HSE06 hybrid DFT gives EuSe2 (europium diselenide) (#140) a unit cell dimension a of 6.403 Å and a c lattice constant of 7.902 Å. Measurements on it find a = 6.396, c = 7.859 Å (tetragonal, single crystal, 273 K, single-crystal X-ray diffraction).
rVV10 predicts that the titanium tin selenide TiSnSe4 (#12) ((100) biaxial strain, ε = +2.4%) has a unit cell dimension a of 13.42 Å, a lattice parameter b of 3.823 Å, a c lattice constant of 6.939 Å, a ρ of 5.253 g/cm3, an average nearest-neighbor distance ⟨dNN⟩ of 2.654 Å and a minimum distance from Sn to its nearest neighbors of 2.784 Å.